* BaCl₆Sr₂ (I4/mmm): r²SCAN+rVV10 calculated band gap 5.2 eV
* F₆GaLiTl₂ (Fm3̄m): DD-RSH-CAM with spin-orbit coupling calculated band gap 6.6 eV
* NNaSn (P6₃mc): HSE06@PBE calculated band gap 1.7 eV
* BaS₃ (barium trisulfide) (P4̄2₁m), -2% (110) biaxial strain: WC calculated band gap 1.2 eV; vs experiment: BaS3 (P-421m): optical gap 2.6 eV (give or take 0.1, at room temperature, from a Tauc plot of transmittance, on a polycrystalline film)